| formula | symmetry | case | functional | cell volume per atom [Å³ per atom] | observed |
|---|---|---|---|---|---|
| RuSiAsP | Pnma, orthorhombic | - | DFT (r2SCAN) | 16.4 | - |
| TiNiAuAl | F-43m, cubic | - | DFT (r2SCAN) | 14.6 | - |
| Ce3Al4Si6 | P-3m1, trigonal | - | DFT (r2SCAN) | 21.0 | - |
| TiPd4Zn2Ga | P4/mmm, tetragonal | - | DFT (r2SCAN) | 14.4 | - |
| ThCr2Si2-type RbCo2Se2 | I4/mmm | - | DFT (r2SCAN) | 22.0 | - |
| C8H10N2O3 | Cc, monoclinic | at 2 GPa | PET-OMat-S+D3(BJ) (machine-learned potential) | 8.3 | C8H10N2O3 (Cc) at ambient pressure: volume 10.17 Å³/atom (223 K, diffraction) |
| B1 PbS | - | - | r2SCAN+rVV10 | 26.2 | volume 25.86 Å³/atom (120 K, diffraction) |
| Ca2NiPd | Fm-3m | - | DFT (r2SCAN) | 20.6 | - |
| Al4C2SeS | Pc | - | DFT (r2SCAN) | 15.9 | - |
| Sn2SbSe | P4mm | - | r2SCAN+rVV10 | 28.2 | - |
| V3AlN | Cmcm, orthorhombic | - | hybrid DFT (HSE06) | 11.7 | - |
| Mg4NiPdAl2 | P-3m1, trigonal | 2 + 2 superlattice | DFT (r2SCAN) | 17.3 | - |